Calculated properties

Calculations on iridium (Ir) with PET-OMAD-S (machine-learned potential) yield an α_V/3 (300 K) of 6.951 ppm/°C, a Gruneisen gamma at 300 K of 2.847, an isobaric heat capacity at 300 K of 24.30 J/(mol K) and a standard entropy at 298.15 K of 34.30 J/(mol K). Measurements on it find a linear thermal expansion coefficient of 6.4 10⁻⁶/K (298 K, CRC Handbook value), a Grüneisen parameter of 2.4 (close-packed), a heat capacity of 25 J/(mol K) (293 K) and a standard entropy of 8.48 cal/(mol K) (fcc, 298 K).
With DFT-r2SCAN, we obtain for rock-salt barium telluride (BaTe) an α_V/3 (300 K) of 14.39 ppm/°C, a Gruneisen gamma at 300 K of 1.430, an isobaric heat capacity at 300 K of 50.14 J/(mol K) and a standard entropy at 298.15 K of 100.28 J/(mol K). Measurements on BaTe (Fm-3m) find a standard entropy of 99.6 J/(mol K) (298 K).
Calculations on AgI in Fm-3m with PET-OMAD-S (machine-learned potential) yield an α_V/3 (300 K) of 35.15 ppm/°C, a Gruneisen gamma at 300 K of 3.002, an isobaric heat capacity at 300 K of 54.10 J/(mol K) and a standard entropy at 298.15 K of 111.06 J/(mol K). When AgI (iodargyrite, P63mc) is measured, the standard entropy is 115.5 J/(mol K) (298 K). When AgI (phase not stated) is measured, the linear thermal expansion coefficient is -2.5 10⁻⁶/K and the heat capacity is 56.82 J/(mol K) (298 K).
Calculations on sulvanite-type copper vanadium telluride (Cu3VTe4) with DFT-PBEsol yield an α_V/3 (300 K) of 10.72 ppm/°C, a Gruneisen gamma at 300 K of 0.700, an isobaric heat capacity at 300 K of 190.72 J/(mol K) and a standard entropy at 298.15 K of 303.36 J/(mol K).